First-principles data

GGA-PBEsol run on orthorhombic Lu-Ni-Zn compound Lu₂NiZn (space group Amm2) finished: lowest zone-center optical phonon frequency (negative if imaginary) = 82.24 cm-1
GGA-PBEsol run on ZrGaAl (space group P4/nmm) finished: lowest zone-center optical phonon frequency (negative if imaginary) = 91.48 cm-1, e-ph resistivity at 300 K (I ∥ ab) = 26.08 μΩ·cm, phonon-limited resistivity along the c axis at 300 K = 22.65 μΩ·cm, λe-ph = 0.323, electronic mean free path at T = 300 K = 8.346 nm
HSE run on orthorhombic titanium vanadium carbide TiV₂C (space group Cmcm) finished: lowest zone-center optical phonon frequency (negative if imaginary) = 190.2 cm-1
r²SCAN run on triclinic AgZnVSO₃ (space group P1) finished: lowest zone-center optical phonon frequency (negative if imaginary) = 53.31 cm-1
GGA-PBEsol run on orthorhombic Al-Pt-In compound AlPt₂In (space group Cmcm) finished: lowest zone-center optical phonon frequency (negative if imaginary) = 52.87 cm-1, λe-ph = 0.269, electronic mean free path at T = 300 K = 16.04 nm
HSE06+D3(BJ) run on trigonal In₂Ga₆Se₇S (space group P3m1), -0.5% (0001) biaxial strain finished: lowest zone-center optical phonon frequency (negative if imaginary) = 13.91 cm-1
GGA-PBEsol run on orthorhombic W-Os compound WOs₃ (space group Pmmn) finished: lowest zone-center optical phonon frequency (negative if imaginary) = 113.1 cm-1
MACE-MPA-0 (machine-learned potential) run on rhombohedral Hf-Nb-Mn compound Hf₂NbMn₃ (space group R3̄m) finished: lowest zone-center optical phonon frequency (negative if imaginary) = 100.9 cm-1
CHGNet 0.3.0 (machine-learned potential) run on Ca2CuO3 (space group Immm), +2% biaxial strain in the (100) plane, other dimensions held finished: lowest zone-center optical phonon frequency (negative if imaginary) = 113.6 cm-1
r²SCAN run on tetragonal potassium calcium cadmium antimonide K₂CaCdSb₂ (space group P4̄m2), +2.4% axial strain in the [100] direction finished: lowest zone-center optical phonon frequency (negative if imaginary) = 70.54 cm-1
r²SCAN run on alpha-TeO₂ (space group P4₁2₁2), -3% (110) biaxial strain finished: lowest zone-center optical phonon frequency (negative if imaginary) = 61.53 cm-1, mean clamped-ion dielectric constant = 5.316, polarization-averaged long-wavelength refractive index = 2.306 [experiment: unstrained TeO2 (P41212): refractive index 2.26 (at 633 nm); unstrained TeO2 (alpha, tetragonal paratellurite, P41212): electronic permittivity 5.38 (single crystal, along c, 300 K, FT-IR reflectance)]
GGA-PBEsol run on rhombohedral Mg₄S₂SeTe (space group R3m) finished: lowest zone-center optical phonon frequency (negative if imaginary) = 31.83 cm-1
GGA-PBEsol run on tetragonal indium gallium phosphide In₂GaP₃ (space group I4̄m2) finished: lowest zone-center optical phonon frequency (negative if imaginary) = 61.95 cm-1, lattice thermal conductivity (κxx + κyy + κzz)/3 at 300 K = 38.53 W/(m·K), phonon thermal conductivity κph in the plane normal to c at 300 K = 42.14 W/(m·K), mean phonon thermal conductivity κph at 300 K, excluding phonon-isotope scattering = 39.44 W/(m·K)
PET-OMat-S (machine-learned potential) run on CuRh4Ti5 (space group P4/mmm) finished: lowest zone-center optical phonon frequency (negative if imaginary) = 55.15 cm-1
r²SCAN run on orthorhombic Mo-Ni compound MoNi₅ (space group Cmmm) finished: lowest zone-center optical phonon frequency (negative if imaginary) = 168.0 cm-1
GGA-PBEsol run on tetragonal Y₂VSbO₈ (space group I4̄m2) finished: lowest zone-center optical phonon frequency (negative if imaginary) = 74.39 cm-1, mean clamped-ion dielectric constant = 4.110, lattice thermal conductivity (κxx + κyy + κzz)/3 at 300 K = 3.310 W/(m·K), phonon thermal conductivity along the c-axis at 300 K = 3.682 W/(m·K), polarization-averaged long-wavelength refractive index = 2.027, birefringence n∥ − n⊥ relative to the optic axis = 0.182
GGA-PBEsol run on hexagonal Zr₄ZnSiC₂ (space group P6̄m2) finished: lowest zone-center optical phonon frequency (negative if imaginary) = 63.94 cm-1
GGA-PBEsol run on hexagonal Cd-Ag-Bi compound CdAgBi (space group P6₃mc) finished: lowest zone-center optical phonon frequency (negative if imaginary) = 36.34 cm-1
GGA-PBEsol run on rhombohedral potassium magnesium antimonide KMg₄Sb₃ (space group R3̄m) finished: lowest zone-center optical phonon frequency (negative if imaginary) = 48.73 cm-1
HSE06+D3(BJ) run on triclinic C₅H₃ClN₂O₂ (space group P1), 6 GPa finished: lowest zone-center optical phonon frequency (negative if imaginary) = 85.75 cm-1
PBEsol+D3 run on monoclinic cadmium mercury selenide CdHgSe₂ (space group Cm), +1.5% (001) biaxial strain (remark: doubtful: this method may have relaxed the cell to another structure than the given one) finished: lowest zone-center optical phonon frequency (negative if imaginary) = 21.90 cm-1
r²SCAN run on Na2MgSnSe4 (space group I-4), at 2 GPa finished: lowest zone-center optical phonon frequency (negative if imaginary) = 58.42 cm-1, mean clamped-ion dielectric constant = 4.854, polarization-averaged long-wavelength refractive index = 2.203, birefringence n∥ − n⊥ relative to the optic axis = -0.042
MACE-MPA-0 (machine-learned potential) run on tetragonal Nb-Mo-Ru-Ir compound Nb₂MoRu₄Ir (space group P4/mmm) finished: lowest zone-center optical phonon frequency (negative if imaginary) = 42.14 cm-1
MACE-MPA-0 (machine-learned potential) run on Li5CuO4 (space group C2/m), -0.5% biaxial strain in the (100) plane finished: lowest zone-center optical phonon frequency (negative if imaginary) = 242.2 cm-1